DFT results

## ilmenite-type MgGeO3 (space group R-3)
HSE06@PBE results
theoretical bandgap energy: 5.72 eV
observed: MgGeO3 (Pbca): optical gap 5.68 eV (polycrystal, 295 K, diffuse reflectance)

## CaIr₂Si₂ (space group I4/mmm)
PBEsol results
theoretical bandgap energy: 0.00 eV

## Cs₂PdI₅Br (space group I4mm)
HSE06 results
theoretical bandgap energy: 0.45 eV

## Mg₅ZnO₆ (space group C2/m), (001)-plane biaxial strain: +2%
HSE06@PBE results
theoretical bandgap energy: 5.07 eV

## cubic CaGeO3 perovskite (space group Pm-3m)
HSE06 results
theoretical bandgap energy: 2.89 eV

## SrGaSnH (space group P3m1)
HSE06@PBE results
theoretical bandgap energy: 0.93 eV

## CaSnN₂ (space group R-3m)
HSE06 results
theoretical bandgap energy: 2.77 eV
observed: band gap 2.3 eV (UV-vis diffuse reflectance)

## CaAlSiH (space group P3m1), -2% biaxial strain in the (0001) plane
PBEsol results
theoretical bandgap energy: 0.29 eV